First-principles data

At the PET-OMat-S (machine-learned potential) level, WRu4Ag3 (I4/mmm) shows a C44 of 94.63 GPa, a ν (Hill average) of 0.314, a vL (polycrystal) of 4.883 km/s, an aggregate shear-wave velocity VS of 2.541 km/s and a Debye temperature ΘD from the average sound velocity of 340.2 K.

At the PBEsol level, TiCuSiP (P4/nmm) shows a C44 of 97.56 GPa, a ν (Hill average) of 0.240, a vL (polycrystal) of 7.215 km/s, an aggregate shear-wave velocity VS of 4.222 km/s and a Debye temperature ΘD from the average sound velocity of 588.8 K.

At the PET-OMAD-S (machine-learned potential) level, Pb2Cd3SnTe6 (P3m1) shows a C44 of 26.37 GPa, a ν (Hill average) of 0.318, a vL (polycrystal) of 3.069 km/s, an aggregate shear-wave velocity VS of 1.586 km/s and a Debye temperature ΘD from the average sound velocity of 170.8 K.

According to PBEsol, IrPdCuAl (F-43m) has a C44 of 124.2 GPa, a ν (Hill average) of 0.337, a vL (polycrystal) of 5.138 km/s, an aggregate shear-wave velocity VS of 2.546 km/s and a Debye temperature ΘD from the average sound velocity of 360.0 K.

At the PET-OMat-S (machine-learned potential) level, TmMn2Sn2 (I4/mmm) shows a C44 of 33.62 GPa and a ν (Hill average) of 0.331.

At the PET-OMat-S (machine-learned potential) level, TaNbPt3 (P4mm) shows a C44 of 99.01 GPa and a ν (Hill average) of 0.354.

At the HSE06 level, Ti4GaGe (P-6m2) shows a C44 of 83.86 GPa, a ν (Hill average) of 0.261, a vL (polycrystal) of 6.495 km/s, an aggregate shear-wave velocity VS of 3.694 km/s and a Debye temperature ΘD from the average sound velocity of 488.7 K.

At the SevenNet-l3i5 (machine-learned potential) level, LaNi2Sn (R-3m) shows a C44 of 22.50 GPa, a ν (Hill average) of 0.352, a vL (polycrystal) of 4.020 km/s, an aggregate shear-wave velocity VS of 1.922 km/s and a Debye temperature ΘD from the average sound velocity of 236.6 K.

At the SevenNet-l3i5 (machine-learned potential) level, HfPtGa6 (R-3m) (remark: doubtful: it relaxed to a cell whose proportions differ from the given one's by over 8%) shows a C44 of 7.97 GPa and a ν (Hill average) of 0.411.

According to r2SCAN, In3NP2 (P3m1) has a C44 of 30.59 GPa, a ν (Hill average) of 0.311, a Vickers hardness (empirical model) of 5.200 GPa, a vL (polycrystal) of 4.889 km/s, an aggregate shear-wave velocity VS of 2.562 km/s and a Debye temperature ΘD from the average sound velocity of 303.7 K.

At the optPBE-vdW level, delafossite copper scandium oxide (R-3m) shows a C44 of 19.31 GPa, a ν (Hill average) of 0.349, a vL (polycrystal) of 6.642 km/s, an aggregate shear-wave velocity VS of 3.202 km/s and a Debye temperature ΘD from the average sound velocity of 454.0 K.

According to MACE-MPA-0 (machine-learned potential), ZrAuAl (P-6m2) has a C44 of 60.40 GPa, a ν (Hill average) of 0.289, a vL (polycrystal) of 4.597 km/s, an aggregate shear-wave velocity VS of 2.502 km/s and a Debye temperature ΘD from the average sound velocity of 313.4 K.

At the LDA level, chalcopyrite AISe (I-42d) shows a C44 of 19.80 GPa, a ν (Hill average) of 0.399, a vL (polycrystal) of 3.732 km/s, an aggregate shear-wave velocity VS of 1.531 km/s and a Debye temperature ΘD from the average sound velocity of 172.3 K. Measurements on it find a longitudinal speed of sound of 3.3 km/s (by ultrasonic resonance interference, on a polycrystal), a transverse speed of sound of 1.515 km/s (tetragonal chalcopyrite, ceramic, ultrasonic resonance interference) and a Debye temperature of 138 K (chalcopyrite, single crystal).

According to PET-MAD-S 1.6 (machine-learned potential), GaB2P2Sb (P3m1) has a C44 of 73.14 GPa, a ν (Hill average) of 0.202, a Vickers hardness (empirical model) of 12.10 GPa, a vL (polycrystal) of 6.814 km/s, an aggregate shear-wave velocity VS of 4.162 km/s and a Debye temperature ΘD from the average sound velocity of 538.0 K.

At the PET-OMat-S (machine-learned potential) level, Y2Cu2Se (P-6m2) shows a C44 of 23.71 GPa, a ν (Hill average) of 0.344, a vL (polycrystal) of 4.249 km/s, an aggregate shear-wave velocity VS of 2.070 km/s and a Debye temperature ΘD from the average sound velocity of 248.4 K.

According to PET-MAD-S 1.6 (machine-learned potential), V2PdCuS4 (P-3m1) has a C44 of 16.85 GPa, a ν (Hill average) of 0.320, a vL (polycrystal) of 5.698 km/s, an aggregate shear-wave velocity VS of 2.933 km/s and a Debye temperature ΘD from the average sound velocity of 388.1 K.

At the PET-OMat-S (machine-learned potential) level, Mg3Zr2Ru (P4/mmm) shows a C44 of 11.54 GPa, a ν (Hill average) of 0.375, a vL (polycrystal) of 4.417 km/s, an aggregate shear-wave velocity VS of 1.974 km/s and a Debye temperature ΘD from the average sound velocity of 240.4 K.

According to CHGNet 0.3.0 (machine-learned potential), CoIn2TiO6 (R3) has a C44 of 36.04 GPa, a ν (Hill average) of 0.326, a vL (polycrystal) of 4.872 km/s, an aggregate shear-wave velocity VS of 2.478 km/s and a Debye temperature ΘD from the average sound velocity of 362.2 K.

At the PET-MAD-S 1.6 (machine-learned potential) level, La2InCd (P4/mmm) shows a C44 of 24.04 GPa and a ν (Hill average) of 0.410.

According to rev-vdW-DF2, ordered InTe0.5Se0.5 (R3m) has a C44 of 8.84 GPa and a ν (Hill average) of 0.271.

At the PET-OMat-S (machine-learned potential) level, LaCu4Sn2 (I4/mcm) shows a C44 of 32.21 GPa, a ν (Hill average) of 0.307, a vL (polycrystal) of 4.123 km/s, an aggregate shear-wave velocity VS of 2.177 km/s and a Debye temperature ΘD from the average sound velocity of 273.8 K.

According to PET-OMat-S (machine-learned potential), P2-sodium cobalt oxide has a C44 of 54.77 GPa, a ν (Hill average) of 0.252, a vL (polycrystal) of 7.024 km/s, an aggregate shear-wave velocity VS of 4.043 km/s and a Debye temperature ΘD from the average sound velocity of 627.8 K.

At the PET-OMat-S (machine-learned potential) level, In6P3AsSb2 (P3m1) shows a C44 of 20.00 GPa, a ν (Hill average) of 0.295, a Vickers hardness (empirical model) of 3.324 GPa, a vL (polycrystal) of 3.874 km/s, an aggregate shear-wave velocity VS of 2.090 km/s and a Debye temperature ΘD from the average sound velocity of 223.0 K.

At the SevenNet-0 (machine-learned potential) level, Pd2Pt2NiCu3 (P4/mmm) (superlattice with a 2 + 2 repeat) shows a C44 of 71.42 GPa, a ν (Hill average) of 0.373, a vL (polycrystal) of 4.499 km/s, an aggregate shear-wave velocity VS of 2.026 km/s and a Debye temperature ΘD from the average sound velocity of 283.9 K.

According to PET-OMat-S (machine-learned potential), Ni2Au (P-3m1) has a C44 of 53.95 GPa, a ν (Hill average) of 0.364, a vL (polycrystal) of 4.274 km/s, an aggregate shear-wave velocity VS of 1.974 km/s and a Debye temperature ΘD from the average sound velocity of 278.3 K.

At the r2SCAN level, NbCo2Ni (R-3m) (remark: doubtful) shows a C44 of 105.2 GPa, a ν (Hill average) of 0.286, a vL (polycrystal) of 6.341 km/s, an aggregate shear-wave velocity VS of 3.472 km/s and a Debye temperature ΘD from the average sound velocity of 505.1 K.

According to MACE-MPA-0 (machine-learned potential), Ta2W3Ti4 (P-3m1) has a C44 of 23.43 GPa, a ν (Hill average) of 0.404, a vL (polycrystal) of 3.926 km/s, an aggregate shear-wave velocity VS of 1.574 km/s and a Debye temperature ΘD from the average sound velocity of 208.2 K.

At the PET-OMat-S (machine-learned potential) level, Ga2AlPSb2 (I-4m2) shows a C44 of 7.85 GPa, a ν (Hill average) of 0.391, a vL (polycrystal) of 3.837 km/s, an aggregate shear-wave velocity VS of 1.621 km/s and a Debye temperature ΘD from the average sound velocity of 196.3 K.

At the HSE06 level, RuGaCl6 (R-3) shows a C44 of 36.99 GPa, a maximum spin magnetic moment on a single atom of 0.804 Bohr magnetons, a ν (Hill average) of 0.226, a vL (polycrystal) of 4.614 km/s, an aggregate shear-wave velocity VS of 2.747 km/s and a Debye temperature ΘD from the average sound velocity of 328.1 K.

At the MACE-MPA-0 (machine-learned potential) level, Fe2Al3 (I4/mmm) shows a C44 of 136.5 GPa, a ν (Hill average) of 0.231, a vL (polycrystal) of 7.300 km/s, an aggregate shear-wave velocity VS of 4.319 km/s and a Debye temperature ΘD from the average sound velocity of 618.9 K.

At the PBEsol level, SrCaY4O8 (F-43m) shows a C44 of 58.07 GPa, a ν (Hill average) of 0.335, a vL (polycrystal) of 6.242 km/s, an aggregate shear-wave velocity VS of 3.112 km/s and a Debye temperature ΘD from the average sound velocity of 413.2 K.

According to PBEsol, La4CuZn (P4/mmm) has a C44 of 23.40 GPa, a ν (Hill average) of 0.207, a vL (polycrystal) of 2.829 km/s, an aggregate shear-wave velocity VS of 1.720 km/s and a Debye temperature ΘD from the average sound velocity of 189.4 K.